DFT results

CePd2Al3 [P6/mmm] was studied in r2SCAN, where its V$_{zz}$(Pd) equals -2.74 ×10²¹ V/m², its asymmetry parameter of the electric field gradient at Pd equals 0.09, its Pd quadrupolar coupling magnitude equals 43.7 MHz, its Pd NQR frequency ν$_{NQR}$ (highest line) equals 13.1 MHz, its V$_{zz}$(Al) equals -1.72 ×10²¹ V/m² and its asymmetry parameter of the electric field gradient at Al equals 0.16.
Within r2SCAN+rVV10, InSbTe3 [R3m] (at 300 K) is found to have an ω at 50% κ$_{ph}$ accumulation (100 nm grains) of 33 cm-1 and an ω at 90% κ$_{ph}$ accumulation (100 nm grains) of 85 cm-1.
Within PET-MAD-S 1.6 (machine-learned potential), LaYRhGe [Amm2] is found to have a frequency of the lowest Γ-point optical mode (negative values denote imaginary frequencies) of 49.63 cm-1.
Within r2SCAN+rVV10 shifted to the HSE06 gap, CuCrO$_4$ (copper(II) chromate) [Imma, #74] is found to have a lowest photon energy with direct absorption coefficient α$_{dir}$ ≥ 1 μm⁻¹ of 3.49 eV, a calculated blueshift of the absorption onset from the bandgap of 0.51 eV, a lowest photon energy with direct absorption coefficient α$_{dir}$ ≥ 10 μm⁻¹ of 3.73 eV, an absorption coefficient at 589 nm from direct transitions of 0.00 per μm and an ideal solar cell efficiency η (thickness L = 0.5 μm, direct absorption) of 1.7 %.
NiIr6Ga5 [Immm] was studied in r2SCAN, where its electron occupation of the 4p subshell per gallium atom equals 2.2 and its mean energy of the filled gallium 4p states measured from the Fermi level equals -5.48 eV.
Fe15RuP64 [C2] was studied in HSE06, where its calculated band gap E$_g$ equals 1.8 eV.
Ba$_3$Zn$_2$In$_3$ [Cmcm, #63] was studied in r2SCAN, where its interband contribution to ε$_2$ at 3 eV equals 13 and its interband contribution to ε$_2$ at 5 eV equals 3.9.
Within r2SCAN+rVV10, Li$_2$AgSbSe$_4$ [I$\bar{4}$, #82] is found to have an energy above the ground-state hull of 36 meV/atom, a cohesive energy (E$_{coh}$) of 3.12 eV atom⁻¹, a ρ$_{calc}$ of 4.52 g/cc and a formation energy with SOC of -0.617 eV atom⁻¹.
P-type conduction in BiMg$_2$AlO$_6$ [R3, #146] was studied in r2SCAN + spin-orbit coupling, where its maximum PF/τ at room temperature equals 21 ×10¹⁰ W/(m K² s), its maximum PF/τ at 600 K equals 36 ×10¹⁰ W/(m K² s) and its maximum PF/τ at 900 K equals 38 ×10¹⁰ W/(m K² s).
Within HSE12s, MgGa$_2$S$_2$Te$_2$ [P1, #1] is found to have a calculated band gap E$_g$ of 2.7 eV.
Within r2SCAN + spin-orbit coupling, p-type conduction in GaAl$_2$(PO$_4$)$_3$ [C2, #5] (remark: The holes are so heavy that they may hop rather than move in bands, which the calculation assumes) is found to have a Seebeck coefficient α for a doping density of 1e+18/cm³ at room temperature of 786 uV/K, a Seebeck coefficient α for a doping density of 1e+19/cm³ at room temperature of 587 uV/K, a Seebeck coefficient α for a doping density of 1e+20/cm³ at room temperature of 389 uV/K and a Seebeck coefficient α for a doping density of 1e+21/cm³ at room temperature of 189 uV/K.
Within r2SCAN, CuFe$_2$S$_4$ [R3m, #160] is found to have a compression modulus of 107 GPa.
Within an estimate of Ce³⁺'s light (PBEsol ΔSCF and a learned potential's force constants), SrCaSiO$_4$ (calcium strontium orthosilicate) [Pnma, #62] (site: Sr) is found to have an estimated Stokes shift of the Ce³⁺ emission of 0.31 eV and an estimated FWHM of each of the two Ce³⁺ emission bands at room temperature of 234 meV.
ordered Rb$_{0.5}$K$_{0.5}$HCl$_2$ [I422, #97] was studied in r2SCAN, where its atomic volume equals 25 Å^3/atom.
Within r2SCAN+rVV10, Ba2GeSb2 [C2/m] is found to have a mean atoms-in-molecules (AIM) charge on Ba of 1.26 e, a mean atoms-in-molecules (AIM) charge on Ge of -0.42 e and a mean atoms-in-molecules (AIM) charge on Sb of -1.05 e.
Within optB88-vdW, ordered MgS$_{0.5}$Se$_{0.5}$ [R$\bar{3}$m, #166] (under biaxial strain of -1% in the (0001) plane) is found to have an atomic volume of 19 Å^3/atom.